Simulation summary

## CoTi2S4 [C2/m, No. 12]
DFT (r2SCAN) results
plasma frequency: 2.13 eV
rms Fermi velocity: 2.79 ×10⁵ m/s
resistivity times mean free path: 31.5 ×10⁻¹⁶ Ω m²
lowest plasma frequency: 1.23 eV
highest plasma frequency: 2.62 eV
resistivity times mean free path along best axis: 21.8 ×10⁻¹⁶ Ω m²

## Ge5C [P3m1, No. 156]
WC results
density of states within about 0.2 eV of the Fermi level: 0.091 states/eV per atom

## LuMnSi [Pnma, No. 62]
DFT (r2SCAN) results
wavelength (dip in reflectance): 570 nm
reflectance (dip in reflectance): 43 %

## LaMg5Rh2 [Immm]
DFT (r2SCAN) results
width of hyperbolic range: 0.00 eV
mean interband ε2 from 800 to 2500 nm: 46

## CaMgP2O7 [P-1, No. 2], (001) surface plane, 2 O termination above O, from the bulk band edges
DFT (r2SCAN) results
surface ionization energy: 7.8 eV

## Ca2SnPtO6 [C2/m]
DFT (r2SCAN) results
longitudinal speed of sound in a polycrystal: 6.208 km/s
transverse speed of sound in a polycrystal: 3.393 km/s
elastic Debye temperature: 493.4 K

## CaRu2As2 [I4/mmm]
DFT (r2SCAN) results
electrons per atom (filled shells, Ru 4d): 7.6
band centre from the Fermi level (filled shells, Ru 4d): -2.66 eV
electrons per atom (filled shells, As 4s): 1.6
band centre from the Fermi level (filled shells, As 4s): -12.26 eV
electrons per atom (filled shells, As 4p): 3.6
band centre from the Fermi level (filled shells, As 4p): -4.73 eV

## NiPtF6 [R-3, No. 148]
hybrid DFT (HSE06) results
volume: 13 Å³ per atom
lab value: volume 12.00 Å³/atom (diffraction)

## TiTaAlN [P-6m2, No. 187], V_{N}⁰ center, 32 atoms per supercell
DFT (r2SCAN) results
mean outward shift of the defect site's first shell of neighbours: 0.009 Å
largest shift of a host atom: 0.036 Å

## non-crystalline Mg0.6Ni0.21Al0.19
DFT (r2SCAN) results
remark: a learned potential made the glass; not converged
thermopower at 300 K: -6.2 μV/K

## Mn2Ti2O5Br2 [I4/mmm, No. 139]
r2SCAN+U+rVV10 results
energy above hull: 102 meV/atom
density: 4.23 g/cm³

## LiMnAsO4 [Pnma, No. 62]
r2SCAN+U results
mean phonon frequency (Li): 292 cm-1
mean phonon frequency (Mn): 189 cm-1
mean phonon frequency (As): 326 cm-1
mean phonon frequency (O): 446 cm-1

## C10H12O2S4W [P-1, No. 2]
r2SCAN+rVV10 shifted to the HSE06 gap results
calculated onset above band gap: 0.00 eV
onset of direct absorption at 10 per μm: 1.97 eV
efficiency of an ideal solar cell 0.5 μm thick by direct absorption: 23.4 %

## Ni7Sn3 [C2/m, No. 12]
DFT (r2SCAN) results
plasma frequency: 3.72 eV
rms Fermi velocity: 3.71 ×10⁵ m/s
resistivity times mean free path: 14.5 ×10⁻¹⁶ Ω m²
lowest plasma frequency: 2.98 eV
highest plasma frequency: 4.32 eV
resistivity times mean free path along best axis: 12.1 ×10⁻¹⁶ Ω m²

## B2 PdIn, (110) surface plane, PdIn termination above PdIn
DFT (r2SCAN) results
outer atoms move out from slab middle (In): 0.15 Å
outer atoms move out from slab middle (Pd): -0.11 Å

## Ag4TiSnS6 [P3, No. 143]
DFT (r2SCAN) results
shear modulus: 20 GPa
Young's modulus: 56 GPa

## Ba2ZnSi2O7 [C2/c, No. 15], Mn_{Zn} center
r2SCAN with HSE06 band edges results
remark: further charges may be stable
zero phonon line (electron capture at charge +1): 3.68 eV
relaxation energy (electron capture at charge +1): 1.57 eV
mean phonon energy (electron capture at charge +1): 78 meV
lower bound on the Huang Rhys factor (electron capture at charge +1): 20.1
classical barrier to nonradiative capture (electron capture at charge +1): 0.71 eV
emission peak if radiative (electron capture at charge +1): 2.11 eV

## RbInSiTe4 [P2_1/m, No. 11]
r2SCAN+rVV10 results
field gradient Vzz (Rb): 1.57 ×10²¹ V/m²
field gradient's asymmetry (Rb): 0.21
quadrupole coupling size (Rb): 5.06 MHz
highest NQR line (Rb): 2.55 MHz
field gradient Vzz (In): -8.06 ×10²¹ V/m²
field gradient's asymmetry (In): 0.33

## Ga2AlB2P5 [R3m, No. 160]
DFT (r2SCAN) results
hole mass (harmonic mean over directions): 0.312 m_e

## MgYZn4 [P6/mmm, No. 191]
MACE-MPA-0 (machine-learned potential) results
volume: 19 Å³ per atom

## Li3Mg2NbO6 [C2/m, No. 12]
hybrid DFT (HSE06) results
calculated band gap: 5.2 eV

## Cu2Al2TeSe3 [C2, No. 5]
DFT (r2SCAN) results
remark: signs depend on the cell's orientation
ions' part of the Pockels coefficient (r43): 0.54 pm/V
ions' part of the Pockels coefficient (r63): 0.41 pm/V
ions' part of the Pockels coefficient (r32): 0.37 pm/V
ions' part of the Pockels coefficient (r52): 0.26 pm/V
ions' part of the Pockels coefficient (r41): 0.20 pm/V
ions' part of the Pockels coefficient (r22): 0.11 pm/V

## Sc2TeO6 [P321, No. 150], evaluated at temperature T = 600 K
DFT (r2SCAN) results
frequency below which heat is carried in 100 nm grains (50%): 71 cm-1
frequency below which heat is carried in 100 nm grains (90%): 230 cm-1

## Zr6CoP2 [P-62m, No. 189]
DFT (r2SCAN) results
states at the Fermi level per eV per atom of its element (Zr 4d): 1.02
states at the Fermi level per eV per atom of its element (Co 3d): 0.78
states at the Fermi level per eV per atom of its element (P 3p): 0.090

## CaSi7N10 [Pc], electrons
r2SCAN+SOC results
Seebeck coefficient at 900 K (doping 1e+18 per cm³): -565 μV/K
Seebeck coefficient at 900 K (doping 1e+19 per cm³): -368 μV/K
Seebeck coefficient at 900 K (doping 1e+20 per cm³): -181 μV/K
Seebeck coefficient at 900 K (doping 1e+21 per cm³): -49 μV/K

## NbPd9Cu2 [P4/mmm]
DFT (r2SCAN) results
field gradient Vzz (Nb): -1.36 ×10²¹ V/m²
field gradient's asymmetry (Nb): 0.00
quadrupole coupling size (Nb): 10.5 MHz
highest NQR line (Nb): 1.75 MHz
field gradient Vzz (Cu): 0.20 ×10²¹ V/m²
field gradient's asymmetry (Cu): 0.00

## LaNiAs [I41md], on the lattice of LaPtAs
DFT-PBEsol results
lowest optical phonon at the zone centre (negative if imaginary): 63.91 cm⁻¹

## Cs2RbCu2Br6 [C2/m, No. 12]
r2SCAN+rVV10 results
formation energy: -1.3 eV per atom

## TiCo5Ga4 [P4/mmm, No. 123]
DFT (r2SCAN) results
mean Bader charge (Ti): 1.37 e
mean Bader charge (Co): -0.49 e
mean Bader charge (Ga): 0.27 e

## YScB4 [P6/mmm, No. 191]
DFT (r2SCAN) results
field gradient Vzz (Y): -1.56 ×10²¹ V/m²
field gradient's asymmetry (Y): 0.00
field gradient Vzz (Sc): 1.04 ×10²¹ V/m²
field gradient's asymmetry (Sc): 0.00
quadrupole coupling size (Sc): 5.52 MHz
highest NQR line (Sc): 1.18 MHz

## Cu2CdSiTe2S2 [C2, No. 5]
AMSET without the carriers' screening of phonons (r2SCAN's bands fitted to HSE06's, with spin-orbit coupling) results
mobility of electrons at 600 K by AMSET: 180 cm²/(V s)
Seebeck coefficient with 10¹⁹ electrons per cm³ at 600 K by AMSET: -185 μV/K
mobility of electrons at 600 K by AMSET along the second-best axis: 187 cm²/(V s)
rate at which polar phonons scatter electrons in the pure crystal at 600 K: 45.0 per ps
share of polar phonons in the pure crystal's scattering of electrons at 600 K: 93 %
conductivity with 10¹⁹ electrons per cm³ at 600 K by AMSET: 191 S/cm

## cubic K2LiAlF6
DFT (r2SCAN) results
field gradient Vzz (K): 0.00 ×10²¹ V/m²
field gradient Vzz (Li): 0.00 ×10²¹ V/m²
field gradient Vzz (Al): 0.00 ×10²¹ V/m²
field gradient Vzz (F): 6.95 ×10²¹ V/m²
field gradient's asymmetry (F): 0.00